Computed values

orthorhombic CaPtSn2 in Cmcm
functional: r2SCAN
3d-projected local density of states at the Fermi level per eV per calcium atom: 0.21
5d-projected local density of states at the Fermi level per eV per platinum atom: 0.18
5s-projected local density of states at the Fermi level per eV per tin atom: 0.075
5p-projected local density of states at the Fermi level per eV per tin atom: 0.25

Sc2Hf2O7 in C2/m
functional: PBEsol
remark: without LO-TO splitting
highest optical phonon frequency at Γ: 924 cm⁻¹

monoclinic SrGa2As2 in P2/m, arsenic vacancy, defect on 2n (0.24, 0.5, 0.02), at its most favourable allowed chemical potentials
functional: r2SCAN with HSE06 band edges
formation energy E_f of the defect with charge -1 for a Fermi level at the top of the valence band: 2.59 eV
formation energy E_f of the defect with charge -3 for a Fermi level at the top of the valence band: 4.11 eV

trigonal RaMnSO6 in P312, under an applied pressure of 6 GPa
functional: HSE06
largest single-site spin moment (m_max): 2.900 Bohr magnetons

cubic CuCl (110)/tetragonal MgF2 (110) interface
functional: r2SCAN+rVV10 with HSE06 band edges
valence band offset ΔE_v (positive if lower in MgF2): 5.41 eV
conduction band offset ΔE_c (positive if lower in MgF2): -1.86 eV

alpha-Cd3P2
functional: r2SCAN+rVV10
bulk modulus: 63 GPa
lab value: bulk modulus 64.7 GPa (powder, 295 K, synchrotron X-ray diffraction in a diamond-anvil cell)

trigonal LiAlVF6 in P-31c
functional: r2SCAN+U
ΔE_hull: 61 meV atom⁻¹
crystal density: 3.40 g/cm³

cubic Fr2AgGaF6 in Fm-3m, biaxial ε_∥ = +1.5%, (111) plane
functional: PBEsol
lowest optical-branch frequency at the BZ center (negative for an imaginary mode): 55.12 cm⁻¹